- orthorhombic Ge5Y2 (space group Pmmn): DFT-r2SCAN Im ε_inter at ħω = 0.5 eV 83, Im ε_inter at ħω = 0.75 eV 38, Im ε_inter at ħω = 1 eV 32, Im ε_inter at ħω = 1.25 eV 30, Im ε_inter at ħω = 1.5 eV 24, Im ε_inter at ħω = 2 eV 17
- monoclinic C8H3NOS2 (space group P21/c): r²SCAN+rVV10 shifted to the HSE06 gap energy at which direct absorption first reaches 1 per micrometre 3.71 eV, calculated absorption onset relative to the band gap 0.13 eV, energy at which direct absorption first reaches 10 per micrometre 3.75 eV, absorption coefficient at 589 nm from direct transitions 0.00 per μm, ideal solar conversion efficiency of a 0.5 micron thick PV cell without phonon-assisted absorption 0.5 %
- NaTaW2Si6N12 (space group P63/mcm): DFT-HSE06 calculated band-gap energy 2.3 eV
- SrAl2O4 (space group P21), on the r2SCAN structure: G0W0 from PBE calculated minimum direct band gap 7.09 eV [observed: optical gap = 6.5 eV (onset of fundamental absorption in VUV spectra)]
- monoclinic PtSe7Ta2 (space group C2/m): r²SCAN + SOC (remark: The undoped crystal's own electrons and holes change the coefficient by 10 μV/K or more up to 10²⁰ per cm³ at 300 K, up to 10²¹ at 600 K and up to 10²¹ at 900 K, and the second set's often at heavier doping and lower temperature too. Those values, of which some even have their sign reversed, hang on the overlap, and on giving electrons and holes the same relaxation time. r2SCAN can close a real gap. HSE06 gives these bands no gap) thermoelectric power of the undoped crystal along its least conducting principal axis at 300 K 1 μV/K, thermoelectric power of the undoped crystal along its least conducting principal axis at 600 K 11 μV/K, thermoelectric power of the undoped crystal along its least conducting principal axis at 900 K 41 μV/K
- Ti8C5(01-12) (R-3m) grown on DyCl3(001) (Cmcm): r²SCAN+rVV10 (remark: this method failed a lab check: work of separation) ideal work of separation (W_sep) 0.585 J/m²
- orthorhombic Cu4Fr3Rb (space group Pmmm), biaxially strained by +1% in the (001) plane, cell otherwise fixed: DFT-r2SCAN calculated band-gap energy 0.0 eV
- Co2Ni2Pt (space group C2/m): DFT-r2SCAN magnetisation μ_0M 1.14 T, spin polarization at the Fermi level -71 %